Computed values

compound	symmetry	theory	volume [Å³ per atom]	measured
NaCuSe	P4/nmm	HSE06	19.1	volume 19.11 Å³/atom (diffraction)
Ni$_{3}$Cd$_{2}$S$_{2}$	R-3m	r²SCAN	16.1	-
Lu3MgH4	P4/mmm	r²SCAN	14.4	-
CoCuAl3	P3m1	r²SCAN	13.9	-
α-cristobalite SiO$_{2}$	-	GGA-PBE	15.3	volume 14.27 Å³/atom (296 K, diffraction)
MgBNi3	Pm-3m	LDA	10.8	-
CsTiCl3	P63/mmc	r²SCAN	28.3	-
NaEuBO$_{3}$	C2/c	r²SCAN	12.1	-
B3 AlP	-	PBEsol+D3(BJ)	20.2	-
Ga2InAs2Sb	I-4m2	r²SCAN	26.7	-
CdSeO$_{3}$	R-3	r2SCAN+rVV10	14.7	CdSeO3 (Pnma): volume 13.43 Å³/atom (298 K, diffraction)
Fe2MnGa	P4/mmm	r²SCAN	12.6	-